Na3HF2 (space group P-3m1, trigonal) by LDA → ΔH_f -2.02 eV/atom
ThMn12-type YFe12 by r2SCAN → mean atomic volume 13.2 A^3/atom
L21 Pd2HfSn by r2SCAN → 450 nm reflectance 37 %, 550 nm reflectance 50 %, 633 nm reflectance 53 %, 650 nm reflectance 53 %
monoclinic ZrO2 (space group P21/c), Sr on Zr's site next to Ta on Zr's site by PBE0 → E_bind for Sr_{Zr} (q = -2) + Ta_{Zr} (q = +1) -> (Sr_{Zr}-Ta_{Zr}) (q = -1) (positive means attraction) 0.52 eV, E_bind for Sr_{Zr} (q = -2) + Ta_{Zr} (q = 0) -> (Sr_{Zr}-Ta_{Zr}) (q = -2) (positive means attraction) 0.17 eV
In2GaAlSb4 (space group Amm2) by r2SCAN → distance from Sb to its farthest first-shell neighbor 2.817 angstrom
Rh5PdZn6 intermetallic (space group Cmmm, orthorhombic) by r2SCAN → ε_2^inter(3 eV) 11, ε_2^inter(5 eV) 4.7
Ga3AlP4 (space group P-43m), (310) surface by r²SCAN+rVV10 → γ_surf 1.31 J m⁻²
Ta4CN3 (space group P-6m2, hexagonal), (11-20)-oriented surface, 7.4 Å film by vdW-DF2 (remark: doubtful: it includes the strain energy of another functional's geometry) → γ_surf 2.61 J m⁻²
ferruccite (NaBF4) (space group Cmcm, orthorhombic), (001)-oriented surface, F termination above NaBF2 by r2SCAN → energy of filled surface states above the top of the valence band 0.16 eV, tensile surface stress τ averaged over in-plane directions 0.3 N/m
CuInSn6 (space group R-3), -3.6% uniaxial strain along [1-100], other dimensions held by PBEsol → mean density of states in a window of roughly ±0.2 eV centred on E_F 0.469 states/eV per atom, longitudinal stress in uniaxial tension (+) or compression (−) -3.247 GPa
Ca2MgZn3Ga4 intermetallic (space group P-4m2, tetragonal) by r2SCAN → ⟨V_Bader⟩(Ca) 14.7 Å3, ⟨V_Bader⟩(Mg) 6.9 Å3, ⟨V_Bader⟩(Zn) 20.3 Å3, ⟨V_Bader⟩(Ga) 24.7 Å3
SrCaLaBiO6 (space group Pc, monoclinic) by r2SCAN → K_0 119 GPa
silver manganese scandium sulfide Ag3MnSc3S8 (space group R-3m, rhombohedral) by r2SCAN (remark: has imaginary modes; may be too low, without LO-TO splitting) → ω_max 356 cm-1
K2Mn(SeO4)2·2H2O (space group P-1, triclinic) by r²SCAN+U → hole effective mass along [111] 17 m_e
lanthanum cobalt chloride La2Co2Cl (space group P-6m2, hexagonal) by r2SCAN → mean net atomic charge of La from Bader analysis 1.36 e, mean net atomic charge of Co from Bader analysis -0.92 e, mean net atomic charge of Cl from Bader analysis -0.89 e
C18H8N4O2 (space group C2/m, monoclinic) by rVV10 → mean atomic volume 9.6 A^3/atom [experiment: volume 10.04 Å³/atom (296 K, diffraction)]
strontium calcium oxide SrCa2O3 (space group P-3m1, trigonal), (10-12)-oriented surface by HSE06, as a correction to r²SCAN → E_vac − E_C (HSE06) -0.24 eV, surface ionisation energy (IE) of the most stable crystal face calculated with HSE06 4.77 eV
cesium cerium tin sulfide Cs3Ce2SnS6 (space group C2/m, monoclinic) by r²SCAN+rVV10 → mean net atomic charge of Cs from Bader analysis 0.79 e, mean net atomic charge of Ce from Bader analysis 1.95 e, mean net atomic charge of Sn from Bader analysis 1.08 e, mean net atomic charge of S from Bader analysis -1.22 e
barium silver bromide Ba2Ag2Br (space group R-3m, rhombohedral) by r²SCAN+rVV10 → product of resistivity and electron mean free path along the least favourable axis 40.4 ×10⁻¹⁶ Ω m²
Sb4N6S (space group Pnnm, orthorhombic) by HSE06 → ΔH_f 0.97 eV/atom
Ti3Pd4Sb4 (space group I-42m) by r²SCAN + spin-orbit coupling → valence-band spin-splitting energy 1 meV, valence-band spin-splitting coefficient α 0.09 eV Å, spin-orbit-induced spin splitting in the conduction band 5 meV, SOC-induced spin-splitting parameter α (conduction band) 0.08 eV Å
amorphous gallium-germanium-selenium-sulfur (20 at.% Ga, 16 at.% Ge, 14 at.% Se and 50 at.% S) by r²SCAN+rVV10 (remark: a learned potential made the glass) → harmonic phonon specific heat at 500 K 0.455 J g⁻¹ K⁻¹, harmonic phonon specific heat at 600 K 0.461 J g⁻¹ K⁻¹
LaNi2Ga5 intermetallic (space group Immm, orthorhombic) by r2SCAN → L* value 79, CIELAB a* 1, b* coordinate in CIELAB colour space 5, chroma C* 5
gold indium germanide Au2InGe (space group Pmmn, orthorhombic) by r2SCAN → elastic stiffness C44 36.1 GPa, elastic stiffness C55 10.1 GPa, elastic stiffness C66 36.8 GPa
rhodium gallium silicide Rh2GaSi (space group P4/mmm, tetragonal) by r2SCAN (remark: metallic, and in good metals electrons carry most of the heat) → bulk modulus divided by modulus of rigidity 4.58, speed of longitudinal sound waves 5.33 km/s, transverse elastic wave velocity v_t 2.19 km/s, average sound speed v_avg 2.48 km/s, Debye temperature θ_D 312 K, minimum lattice contribution to the thermal conductivity 0.96 W/m·K
tantalum cobalt phosphide TaCoP2 (space group Pnma, orthorhombic) by r2SCAN → N(E_F) with SOC 0.43 per eV per atom, atomization energy per atom with SOC 5.45 eV/atom
magnesium tungsten nitride Mg3WN4 (space group Pmn2_1, orthorhombic), O at the N position, site 2a at 0 0.14 0.6 by r²SCAN with HSE06 band edges → number of unpaired electrons per defect of charge +1 0.00, number of unpaired electrons per defect of charge 0 1, number of unpaired electrons per defect of charge -1 0.00
titanium oxide Ti19O30 (space group P1, triclinic) by HSE06 → calculated band gap E_g 1.38 eV
potassium barium mercury selenide K2BaHg2Se4 (space group C2/m, monoclinic) by r²SCAN+rVV10 → electron effective mass along b 0.16 m_e, electron effective mass in a direction tilted 3 degrees from the perpendicular to the ab plane 0.21 m_e, electron m* at 3° relative to the a axis 0.34 m_e
BaY4Ca (space group P4/mmm) by r2SCAN → ΔH_f 0.15 eV/atom
spinel ZnGa2O4 (space group Fd-3m, cubic), Zn 2p3/2 level by HSE06 → binding energy relative to the valence band maximum 1015.94 eV
Tl2MnSiS4 (space group C2/c, monoclinic) by r²SCAN+rVV10 → formation energy relative to the convex hull 25 meV atom⁻¹, cohesive energy E_c 3.93 eV/atom, mass per unit volume 5.14 g/cm^3, formation enthalpy with spin-orbit coupling -0.730 eV/atom